Simulation summary

We ran r2SCAN + SOC on Rb4ThO4 [C2/m] and found that its r2SCAN band gap with spin-orbit coupling is 1.39 eV. When PbPdCl4 [I-4m2] is calculated with r2SCAN + SOC, the r2SCAN band gap with spin-orbit coupling is 1.42 eV. We ran r2SCAN + SOC on CsBaYCl6 [P-31c] and found that its r2SCAN band gap with spin-orbit coupling is 5.95 eV. When alpha-germanium(II) selenide [Pnma] is calculated with r2SCAN + SOC, the r2SCAN band gap with spin-orbit coupling is 1.03 eV. Measurements on it find a band gap of 1.2 eV (optical). We ran r2SCAN + SOC on C3H4BrN3O3Pb [Pna2_1] and found that its r2SCAN band gap with spin-orbit coupling is 3.38 eV. When BaSrMgTeO6 [F-43m] is calculated with r2SCAN + SOC, the r2SCAN band gap with spin-orbit coupling is 3.14 eV. When lithium nitrate [R-3c] is calculated with r2SCAN + SOC, the r2SCAN band gap with spin-orbit coupling is 3.67 eV. When SrCaNI [R3m] is calculated with r2SCAN + SOC, the r2SCAN band gap with spin-orbit coupling is 2.47 eV. When SrAs2Se4 [P1] is calculated with r2SCAN + SOC, the r2SCAN band gap with spin-orbit coupling is 1.04 eV. We ran r2SCAN + SOC on CoSbTe [P2_13] and found that its r2SCAN band gap with spin-orbit coupling is 0.47 eV. When calcium hafnium oxide [P4mm] is calculated with r2SCAN + SOC, the r2SCAN band gap with spin-orbit coupling is 4.33 eV. When AgC4NH3I [P-1] is calculated with r2SCAN + SOC, the r2SCAN band gap with spin-orbit coupling is 1.65 eV. In experiments on AgC4NH3I (P-1), the optical gap is 2.92 eV (powder, diffuse reflectance).